Calculated properties

PBEsol+DMFT run on TiW2Al9 [Fmmm] finished: Sommerfeld coefficient γ = 10.31 mJ/(mol K²)
PBEsol+DMFT run on Y2CoPdC [P4/mmm] finished: Sommerfeld coefficient γ = 7.360 mJ/(mol K²)
PBEsol+DMFT run on tetragonal Ir3MoHf4 [I4/mmm] finished: Sommerfeld coefficient γ = 7.328 mJ/(mol K²)
PBEsol+DMFT run on trigonal Sn2AuCo2 [P3m1], under 3 GPa finished: Sommerfeld coefficient γ = 20.695 mJ/(mol K²)
PBEsol+DMFT run on RuIr3 [Cmmm] finished: Sommerfeld coefficient γ = 8.840 mJ/(mol K²)
PBEsol+DMFT run on hexagonal Al6Ti2Y [P6/mmm], at the lattice parameters of YSc2Al6 finished: Sommerfeld coefficient γ = 13.896 mJ/(mol K²)
PBEsol+DMFT run on A15 Nb3Si [Pm-3n], -1.2% biaxial strain in the (111) plane finished: Sommerfeld coefficient γ = 13.060 mJ/(mol K²) [experiment: unstrained Nb3Si (A15, Pm-3n): Sommerfeld coefficient 24 mJ/(mol K²)]
PBEsol+DMFT run on LaTiO3 [P63/mmc] finished: Sommerfeld coefficient γ = 17.935 mJ/(mol K²)
PBEsol+DMFT run on tetragonal TiZrGe2Te2 [P4mm] finished: Sommerfeld coefficient γ = 3.036 mJ/(mol K²)
PBEsol+DMFT run on orthorhombic CoLuC2 [Amm2], under +2.25% shear between [001] and [010] finished: Sommerfeld coefficient γ = 4.904 mJ/(mol K²) [experiment: CoLuC2 (Amm2): Sommerfeld coefficient 5.92 mJ/(mol K²) (from 1.7 to 7.7 K, from the heat capacity, on a single crystal)]
PBEsol+DMFT run on V2MoGe2 [P4/mbm] finished: Sommerfeld coefficient γ = 13.365 mJ/(mol K²)
PBEsol+DMFT run on hexagonal Sn2Al6Mn [P-62m] finished: Sommerfeld coefficient γ = 23.265 mJ/(mol K²)
PBEsol+DMFT run on TaMoAsBi [Imm2] finished: Sommerfeld coefficient γ = 8.492 mJ/(mol K²)
PBEsol+DMFT run on cubic SnGaNi [F-43m] finished: Sommerfeld coefficient γ = 2.523 mJ/(mol K²)
PBEsol+DMFT run on Ni6AgAl2 [Fmmm], on the lattice of Pd6AgAl2 finished: Sommerfeld coefficient γ = 40.716 mJ/(mol K²)
PBEsol+DMFT run on orthorhombic ordered NbW0.5Mo1.5 [Cmm2] finished: Sommerfeld coefficient γ = 4.377 mJ/(mol K²)
PBEsol+DMFT run on cubic Ni4TaZr [F-43m] finished: Sommerfeld coefficient γ = 18.570 mJ/(mol K²)
PBEsol+DMFT run on trigonal NbZrHfTe6 [P3m1] finished: Sommerfeld coefficient γ = 13.977 mJ/(mol K²)
PBEsol+DMFT run on orthorhombic NiFe2 [Immm], -1% biaxial strain parallel to (010) finished: Sommerfeld coefficient γ = 36.00 mJ/(mol K²)
PBEsol+DMFT run on CoNiZn2 [Fm-3m], (110) surface, 6.0 Å film finished: Sommerfeld coefficient γ = 28.572 mJ/(mol K²)
PBEsol+DMFT run on hexagonal Mo2BP [P6_3/mmc] finished: Sommerfeld coefficient γ = 6.136 mJ/(mol K²)
PBEsol+DMFT run on D022 Ni3W finished: Sommerfeld coefficient γ = 8.440 mJ/(mol K²)
PBEsol+DMFT run on tetragonal Nb4P5 [I4/m] finished: Sommerfeld coefficient γ = 12.465 mJ/(mol K²)
PBEsol+DMFT run on trigonal CuNiSb2 [P-3m1] finished: Sommerfeld coefficient γ = 3.968 mJ/(mol K²)